compound & symmetry & system & observed & theory & remark & result \\
\hline
Ag$_{2}$Pd$_{7}$Ca$_{3}$ & R$\bar{3}$m & - & - & DFT-r2SCAN & - & volume-specific absorption cross-section σ$_{abs}$/V of a small sphere in H₂O (400–700 nm) 21 μm²/μm³; volume-specific absorption cross-section σ$_{abs}$/V of a small sphere in H₂O (700–1350 nm) 4.4 μm²/μm³ \\
ZrLaSb & P4/nmm & - & - & DFT-r2SCAN & - & crystallographic density D$_{x}$ 6.85 g/cm^3; ΔE vs. competing phases 54 meV/atom; cohesive energy per atom 5.02 eV per atom; total DOS at the Fermi energy 0.54 per eV per atom \\
Nb$_{5}$HfC$_{4}$ & C2/m & - & - & DFT-r2SCAN & - & atomic volume 13.4 Å^3/atom \\
V3S & I-42m & - & - & r2SCAN with the coupling to phonons & - & γ (r2SCAN, with SOC correction if any) 11.86 mJ/(mol K²) \\
Cu$_{2}$Lu$_{2}$O$_{5}$ & Pna2$_{1}$ & - & - & DFT-r2SCAN & - & net spin moment 0.00 μ_B/atom \\
SrTlLiBr$_{4}$ & P2$_{1}$/m & - & - & r2SCAN+SOC & - & energy separation of the spin-split valence bands 0.00 meV; spin-splitting coefficient α$_{VB}$ 0.00 eV Å; conduction-band spin splitting Δ$_{c}$ 0.00 meV; conduction-band spin-splitting constant α 0.00 eV Å \\
Fe$_{2}$W$_{4}$C & Fd$\bar{3}$m & - & - & DFT-r2SCAN & - & magnetization 0.54 T; spin polarisation at the Fermi level -17 % \\
Cd$_{2}$GeP$_{4}$ & Pnma & - & - & r2SCAN shifted to the HSE06 gap & - & calculated excess of the optical onset over the energy gap 0.38 eV; optical absorption edge at 10 μm⁻¹ (direct transitions only) 2.34 eV; 589 nm absorption coefficient due to k-conserving transitions 7.3 per μm; ideal solar cell efficiency for a 0.5 μm thick absorber with direct absorption only 21.2 % \\
ScWN3 & R3c & interstitial W & - & DFT-HSE06 & further charges may be stable & (6+/4+) charge transition level above the VBM 1.66 eV; (6+/4+) charge transition level below the CBM 0.78 eV; (4+/3+) charge transition level above the VBM 2.40 eV; (4+/3+) charge transition level below the CBM 0.04 eV; (3+/2+) charge transition level above the VBM 2.42 eV; (3+/2+) charge transition level below the CBM 0.02 eV \\
Na3RuBr7 & Cm & - & - & r2SCAN+rVV10 & - & mean Bader atomic volume of sodium 10.0 Å^3; mean Bader atomic volume of ruthenium 14.1 Å^3; mean Bader atomic volume of bromine 38.8 Å^3 \\
Ba3Sn2P4 & P21/c & - & - & DFT-HSE06 & - & calculated energy gap 1.45 eV \\
Hg2In4Pb3 & P-3m1 & - & - & DFT-r2SCAN & - & formation energy per atom 0.01 eV per atom \\
cubic NiAl(111)/corundum-type Mg$_{4}$Nb$_{2}$O$_{9}$(0001) interface & - & - & - & r2SCAN+rVV10 & this method failed a lab check: work of separation & ideal work of separation (W$_{sep}$) 1.00 J/m^2 \\
ordered Mg$_{0.5}$Cd$_{0.5}$Te$_{0.25}$Se$_{0.75}$ & C2 & - & - & r2SCAN+rVV10 shifted to the HSE06 gap & - & calculated excess of the optical onset over the energy gap 0.06 eV; optical absorption edge at 10 μm⁻¹ (direct transitions only) 3.65 eV; 589 nm absorption coefficient due to k-conserving transitions 0.00 per μm; ideal solar cell efficiency for a 0.5 μm thick absorber with direct absorption only 13.2 % \\
Ga$_{3}$MoZr$_{4}$ & I4/mcm & at 8 GPa & - & DFT-HSE06 & - & atomic volume 17.7 Å^3/atom \\
CaHfB$_{2}$O$_{6}$ & R$\bar{3}$ & ion: Mn2+ & - & a hybrid's calculation of manganese's light (HSE06 ΔSCF on r2SCAN+U's structure, scaled to measurement) & - & luminescence energy of divalent manganese 2.199 eV \\
amorphous InZnHfO$_{x}$ (In:Zn:Hf = 76:18:6) & - & - & - & r2SCAN+rVV10 & a learned potential made the glass; this method failed its lab check; its conductivities tend to be low & Allen-Feldman thermal conductivity at 600 K 0.916 W/(m·K) \\
Fm-3m CaS(100) on Fm-3m Ba2MgWO6(100) & - & - & - & r2SCAN+rVV10 with HSE06 band edges & - & ΔE$_{v}$ (CaS relative to Ba$_{2}$MgWO$_{6}$) 2.02 eV; ΔE$_{c}$ (CaS relative to Ba$_{2}$MgWO$_{6}$) 1.13 eV \\
Sc$_{5}$Y & P$\bar{6}$2m & - & - & DFT-r2SCAN & metallic, and in good metals electrons carry most of the heat & Pugh's ratio B/G 1.58; longitudinal acoustic velocity 5.47 km s⁻¹; v$_{t}$ 3.20 km s⁻¹; average sound velocity 3.55 km s⁻¹; characteristic Debye temperature Θ 355 K; κ$_{ph}$,min 0.75 W/(m·K) \\
PtCuBa$_{3}$O$_{6}$ & C2/c & T = 300 K & - & DFT-r2SCAN & - & κ$_{L}$ along a in a single 100 nm grain 3.7 W/(m·K); b-axis lattice thermal conductivity of a single 100 nm grain 2.3 W/(m·K); grain-interior phonon thermal conductivity parallel to c at 100 nm grain size 3.7 W/(m·K) \\
CrGeAl$_{2}$ & I4/mmm & [100]–[001] shear strain: +5.4% & - & DFT-r2SCAN & - & DOS within ~0.4 eV of E$_{F}$ 0.384 states/eV per atom; highest spin magnetic moment among all atomic sites 2.603 Bohr magnetons \\
Bi$_{2}$AlRb$_{3}$ & Ibam & - & - & r2SCAN+rVV10 & - & mean net atomic charge of Rb from Bader analysis 0.71 e; mean net atomic charge of Al from Bader analysis 1.24 e; mean net atomic charge of Bi from Bader analysis -1.69 e \\
Y4Ti3SnO14 & R-3m & - & - & DFT-HSE06 & - & calculated energy gap 4.84 eV \\
AgSrO$_{2}$ & C2/m & - & - & DFT-r2SCAN & - & √⟨u²⟩ per Cartesian component for Ag at 298 K 0.099 Å; √⟨u²⟩ per Cartesian component for Sr at 298 K 0.090 Å; √⟨u²⟩ per Cartesian component for O at 298 K 0.099 Å \\
Ta3Rh & Pm-3n & - & - & DFT-PBEsol & - & atomic volume 16.7 Å^3/atom \\
NbGa$_{3}$/InAs(001) interface & - & - & - & r2SCAN with HSE06 band edges & this method failed its lab check & Φ$_{Bn}$ -0.38 eV; Φ$_{Bp}$ 0.63 eV \\
HfNb2Al2 & P4/mbm & Ge substituting for Al, 1 in 12 & - & DFT-r2SCAN & - & DOS within ~0.4 eV of E$_{F}$ 0.580 states/eV per atom \\
Cu$_{3}$Ge & I4/mmm & - & - & OFR2 & - & atomic volume 12.2 Å^3/atom \\
NbZrSc$_{2}$O & P4/mmm & - & - & DFT-r2SCAN & - & imaginary dielectric function ε$_{2}$ (interband only) at 3 eV 15; imaginary dielectric function ε$_{2}$ (interband only) at 5 eV 7.5 \\
ZnCo$_{2}$Zr & P4/mmm & - & - & DFT-r2SCAN & - & size of the Co NMR quadrupolar coupling C$_{Q}$ 27.6 MHz; max. NQR freq. (Co) 5.92 MHz; electric field gradient (EFG) V$_{zz}$ at zinc nuclei 3.34 ×10²¹ V/m²; Zn quadrupolar asymmetry parameter η$_{Q}$ 0.00; size of the Zn NMR quadrupolar coupling C$_{Q}$ 9.86 MHz; max. NQR freq. (Zn) 2.96 MHz \\
ordered HgGe$_{0.5}$Si$_{0.5}$P$_{2}$ & I$\bar{4}$ & free carriers (electrons) & - & r2SCAN+SOC & - & maximum S²σ/τ at 300 K 5.1 ×10¹⁰ W/(m K² s); maximum S²σ/τ at 600 K 22 ×10¹⁰ W/(m K² s); maximum S²σ/τ at 900 K 46 ×10¹⁰ W/(m K² s) \\
AgNCO & Cmcm & (100) biaxial strain, ε$_{∥}$ = +2%, ε$_{⊥}$ = 0 & unstrained AgNCO (Cmcm): optical gap = 4.0 eV (optical) & rVV10 & - & calculated energy gap 1.85 eV \\